DFT results

[r²SCAN] Li2SnP6O18 [P1]: field gradient Vzz (Sn) = -4.68 ×10²¹ V/m², field gradient's asymmetry (Sn) = 0.07
[r²SCAN] CuPd4Te [Cmcm]: field gradient Vzz (Cu) = -1.64 ×10²¹ V/m², field gradient's asymmetry (Cu) = 0.80, quadrupole coupling size (Cu) = 8.72 MHz, highest NQR line (Cu) = 4.80 MHz, field gradient Vzz (Te) = -4.70 ×10²¹ V/m², field gradient's asymmetry (Te) = 0.26
[r²SCAN] GaNbRu2 [P4/mmm]: field gradient Vzz (Ru) = -6.38 ×10²¹ V/m², field gradient's asymmetry (Ru) = 0.00, quadrupole coupling size (Ru) = 71.0 MHz, highest NQR line (Ru) = 21.3 MHz, field gradient Vzz (Nb) = 4.98 ×10²¹ V/m², field gradient's asymmetry (Nb) = 0.00
[r²SCAN] MnRhCuZn [I-4m2]: field gradient Vzz (Cu) = 3.62 ×10²¹ V/m², field gradient's asymmetry (Cu) = 0.00, quadrupole coupling size (Cu) = 19.2 MHz, highest NQR line (Cu) = 9.62 MHz, field gradient Vzz (Zn) = -0.91 ×10²¹ V/m², field gradient's asymmetry (Zn) = 0.00
[r²SCAN] SrMgZnGa2 [I-4m2]: field gradient Vzz (Sr) = 3.46 ×10²¹ V/m², field gradient's asymmetry (Sr) = 0.00, quadrupole coupling size (Sr) = 25.5 MHz, highest NQR line (Sr) = 4.25 MHz, field gradient Vzz (Mg) = -0.67 ×10²¹ V/m², field gradient's asymmetry (Mg) = 0.00
[r²SCAN] Gd2OSc2Tl2 [I4/mmm]: field gradient Vzz (Gd) = 5.75 ×10²¹ V/m², field gradient's asymmetry (Gd) = 0.19, quadrupole coupling size (Gd) = 177 MHz, highest NQR line (Gd) = 88.8 MHz, field gradient Vzz (Sc) = -1.63 ×10²¹ V/m², field gradient's asymmetry (Sc) = 0.43
[r²SCAN] KO6SbU [Ima2]: field gradient Vzz (K) = 2.92 ×10²¹ V/m², field gradient's asymmetry (K) = 0.11, quadrupole coupling size (K) = 4.26 MHz, highest NQR line (K) = 2.14 MHz, field gradient Vzz (U) = -28.0 ×10²¹ V/m², field gradient's asymmetry (U) = 0.04
[r²SCAN] YAlWO6 [P-31c]: field gradient Vzz (W) = 10.7 ×10²¹ V/m², field gradient's asymmetry (W) = 0.00, field gradient Vzz (O) = -1.36 ×10²¹ V/m², field gradient's asymmetry (O) = 0.83, quadrupole coupling size (O) = 0.843 MHz, highest NQR line (O) = 0.229 MHz
[r²SCAN+rVV10] C10H4Cl5NO2S [P-1]: field gradient Vzz (N) = -1.67 ×10²¹ V/m², field gradient's asymmetry (N) = 0.91, quadrupole coupling size (N) = 0.827 MHz, highest NQR line (N) = 0.809 MHz, field gradient Vzz (S) = 19.7 ×10²¹ V/m², field gradient's asymmetry (S) = 0.92
[r²SCAN] Mg16AgAl12 [R3m]: field gradient Vzz (Ag) = 2.84 ×10²¹ V/m², field gradient's asymmetry (Ag) = 0.00
[r²SCAN] AuGeLa3 [P-1]: field gradient Vzz (Ge) = 7.26 ×10²¹ V/m², field gradient's asymmetry (Ge) = 0.34, quadrupole coupling size (Ge) = 34.4 MHz, highest NQR line (Ge) = 5.68 MHz
[r²SCAN+rVV10] CsRbSSe2Si [C2/m]: field gradient Vzz (Cs) = 4.86 ×10²¹ V/m², field gradient's asymmetry (Cs) = 0.85, quadrupole coupling size (Cs) = 0.403 MHz, highest NQR line (Cs) = 0.080 MHz, field gradient Vzz (Rb) = 3.04 ×10²¹ V/m², field gradient's asymmetry (Rb) = 0.02
[r²SCAN+U+rVV10] BiFe2O9Si2 [P1]: field gradient Vzz (Bi) = -42.6 ×10²¹ V/m², field gradient's asymmetry (Bi) = 0.20, quadrupole coupling size (Bi) = 435 MHz, highest NQR line (Bi) = 72.2 MHz
[r²SCAN] Co9NdSi4 [I4/mcm]: field gradient Vzz (Si) = -1.91 ×10²¹ V/m², field gradient's asymmetry (Si) = 0.53
[r²SCAN+U+rVV10] CaCl6CrRb [P-31c]: field gradient Vzz (Cl) = 11.3 ×10²¹ V/m², field gradient's asymmetry (Cl) = 0.37, quadrupole coupling size (Cl) = 22.4 MHz, highest NQR line (Cl) = 11.5 MHz
[r²SCAN] B2CrIr2Ti [P-62m]: field gradient Vzz (Ti) = 1.88 ×10²¹ V/m², field gradient's asymmetry (Ti) = 0.38, quadrupole coupling size (Ti) = 11.2 MHz, highest NQR line (Ti) = 2.37 MHz, field gradient Vzz (Cr) = 2.03 ×10²¹ V/m², field gradient's asymmetry (Cr) = 0.06
[r²SCAN] MgSc14Zr [Amm2]: field gradient Vzz (Mg) = -0.56 ×10²¹ V/m², field gradient's asymmetry (Mg) = 0.41, quadrupole coupling size (Mg) = 2.71 MHz, highest NQR line (Mg) = 0.789 MHz, field gradient Vzz (Zr) = -2.37 ×10²¹ V/m², field gradient's asymmetry (Zr) = 0.76
[r²SCAN] KNb2O8Pa [P-3m1]: field gradient Vzz (Nb) = -1.27 ×10²¹ V/m², field gradient's asymmetry (Nb) = 0.00, quadrupole coupling size (Nb) = 9.85 MHz, highest NQR line (Nb) = 1.64 MHz
[r²SCAN] TiTa5Ru6 [Immm]: field gradient Vzz (Ti) = 1.48 ×10²¹ V/m², field gradient's asymmetry (Ti) = 0.61, quadrupole coupling size (Ti) = 8.85 MHz, highest NQR line (Ti) = 1.82 MHz
[r²SCAN] CuSe3SnY [P21/m]: field gradient Vzz (Y) = -1.57 ×10²¹ V/m², field gradient's asymmetry (Y) = 0.88, field gradient Vzz (Cu) = 1.83 ×10²¹ V/m², field gradient's asymmetry (Cu) = 0.33, quadrupole coupling size (Cu) = 9.74 MHz, highest NQR line (Cu) = 4.96 MHz
[r²SCAN+rVV10] C20H20CoN6O10 [P-1]: field gradient Vzz (Co) = 11.1 ×10²¹ V/m², field gradient's asymmetry (Co) = 0.86, quadrupole coupling size (Co) = 112 MHz, highest NQR line (Co) = 22.2 MHz
[r²SCAN+rVV10] CrO2F2 [P21/c]: field gradient Vzz (Cr) = -5.58 ×10²¹ V/m², field gradient's asymmetry (Cr) = 0.90, quadrupole coupling size (Cr) = 20.2 MHz, highest NQR line (Cr) = 11.4 MHz
[r²SCAN] FePd3Pt4 [C2/m]: field gradient Vzz (Fe) = 4.29 ×10²¹ V/m²
[r²SCAN] La2O3 [R-3c]: field gradient Vzz (La) = 12.3 ×10²¹ V/m², field gradient's asymmetry (La) = 0.00, quadrupole coupling size (La) = 61.2 MHz, highest NQR line (La) = 13.1 MHz, field gradient Vzz (O) = -1.08 ×10²¹ V/m², field gradient's asymmetry (O) = 0.87; vs expt.: La2O3 (P-3m1): quadrupole coupling = 59 MHz (for La, for ¹³⁹La, by nuclear magnetic resonance, on a powder)